Computed values

gadolinium ruthenium iridium boride Gd2Ru2Ir3B4 (space group Fmmm, no. 69)
functional: DFT-r2SCAN
net magnetic moment μ: 1.2 μB/atom

Be2(NH3)B2N2F4 (space group P1, no. 1)
functional: r2SCAN+rVV10
net magnetic moment μ: 0.0 μB/atom

thallium iron neptunium oxide TlFeNpO6 (space group P-31c, no. 163)
functional: r2SCAN+U
net magnetic moment μ: 0.0 μB/atom

chalcopyrite copper indium selenide (space group I-42d, no. 122)
functional: r2SCAN+rVV10
net magnetic moment μ: 0.0 μB/atom

C6H8Cl2CuN2 (space group C2/m)
functional: r2SCAN+rVV10
net magnetic moment μ: 0.0 μB/atom

FeSe2O5 (space group C2/c, no. 15)
functional: r2SCAN+U
net magnetic moment μ: 0.0 μB/atom

Fe-Rh-Al compound Fe2Rh2Al (space group R-3m, no. 166)
functional: DFT-r2SCAN
net magnetic moment μ: 1.5 μB/atom

gadolinium copper fluoride GdCuF6 (space group R-3m, no. 166), in the unit cell of LaCuF6
functional: PBEsol+SOC
net magnetic moment μ: 1.1 μB/atom

rubidium barium manganese chloride RbBa2MnCl8 (space group P-1, no. 2)
functional: r2SCAN+U+rVV10
net magnetic moment μ: 0.3 μB/atom

NiPt (space group Amm2)
functional: DFT-PBEsol
net magnetic moment μ: 0.5 μB/atom
experiment: Ni0.5Pt0.5 (alloy, Fm-3m): saturation moment per atom 0.22 μB (average moment per atom)

calcium lanthanum gallium sulfide Ca2LaGaS5 (space group P4/mmm, no. 123)
functional: DFT-r2SCAN
net magnetic moment μ: 0.0 μB/atom

TcTe2O6 (space group P-421m, no. 113)
functional: DFT-r2SCAN
net magnetic moment μ: 0.0 μB/atom

Cu2PdGeO4 (space group C2/m, no. 12)
functional: DFT-r2SCAN
net magnetic moment μ: 0.0 μB/atom

Bi5V2O12 (space group C2)
functional: r2SCAN+U
net magnetic moment μ: 0.0 μB/atom

terbium zirconium vanadium oxide TbZrVO6 (space group P21/c, no. 14)
functional: DFT-r2SCAN
remark: 4f moments left out
net magnetic moment μ: 0.0 μB/atom

thorium iron hydride Th2Fe17H3 (space group R-3m, no. 166)
functional: DFT-r2SCAN
net magnetic moment μ: 1.9 μB/atom